First-principles data

[HSEsol] tetragonal Rh5GaP (P4/mmm): volume = 13.4 Å³/atom
[r2SCAN+D4] CaO (burnt lime), at 12 GPa: volume = 12.6 Å³/atom [lab value: CaO (Fm-3m) at ambient pressure: volume 13.92 Å³/atom (298 K, diffraction)]
[PBEsol] orthorhombic V5Co (Cmmm), +1.5% biaxial strain in the (001) plane: volume = 12.5 Å³/atom
[r2SCAN] cubic TiMn4In (F-43m) (remark: doubtful): volume = 16.7 Å³/atom
[r2SCAN] tetragonal AgGa2 (P4/mmm): volume = 17.9 Å³/atom
[r2SCAN] triclinic Nd4Zr3O12 (P-1): volume = 14.4 Å³/atom
[optB88-vdW] TiMoSi2C4 (P3m1), at 12 GPa: volume = 11.2 Å³/atom
[HSE06] rhombohedral Pt3SiGe4 (R3m): volume = 19.4 Å³/atom
[r2SCAN] Y4Po3Te (Pm-3m): volume = 31.2 Å³/atom
[r2SCAN] trigonal Ru5Ni2Si4 (P3m1): volume = 13.0 Å³/atom
[r2SCAN] orthorhombic ZrTaAl2 (Pnma): volume = 18.3 Å³/atom
[PBEsol] orthorhombic V3MoGe8 (Immm): volume = 14.5 Å³/atom
[r2SCAN+rVV10] La4GeSiSe2 (Imma): volume = 29.7 Å³/atom
[rev-vdW-DF2] HfSn4S8Se2 (P3m1): volume = 23.4 Å³/atom
[PBEsol] monoclinic Ag4TiTe3S (Cm): volume = 26.1 Å³/atom
[AM05] monoclinic Cd3BiClI2 (Pm): volume = 37.5 Å³/atom
[r2SCAN] Ru3Pt2NiAl2 (P4/mmm): volume = 13.5 Å³/atom
[r2SCAN] rhombohedral CaAu4ZnGa2 (R-3m): volume = 18.9 Å³/atom
[PBEsol] rhombohedral Hg5S3SeTe (R3m): volume = 27.7 Å³/atom
[HSE06] triclinic Ga2Al2PSb3 (P1), P1 order with 50% unlike pairs: volume = 26.6 Å³/atom
[r2SCAN+rVV10] rhombohedral Ti3IrTe8 (R-3m): volume = 27.5 Å³/atom
[r2SCAN+D3(BJ)] monoclinic C2CdN2S2 (P21/c): volume = 18.2 Å³/atom
[r2SCAN] cubic Nb6AlGa (Pm-3): volume = 17.3 Å³/atom
[LDA] triclinic C2F6Hg2O6S2 (P-1), at 1.5 GPa: volume = 12.6 Å³/atom [lab value: C2F6Hg2O6S2 (P-1) at ambient pressure: volume 15.53 Å³/atom (diffraction)]